Computed values

With r2SCAN+U, we obtain for monoclinic Ca₂CoO₆Ti (space group No. 14) a one-dimensional rms displacement of Ca atoms at 0 K of 0.048 Å, a one-dimensional rms displacement of Co atoms at 0 K of 0.032 Å, a one-dimensional rms displacement of Ti atoms at 0 K of 0.039 Å and a one-dimensional rms displacement of O atoms at 0 K of 0.056 Å.

Calculations on titanium silicocarbide MAX phase with PBE0 yield a volume of 11.8 Å^3/atom. Experimentally, it has a volume of 11.96 Å³/atom (diffraction).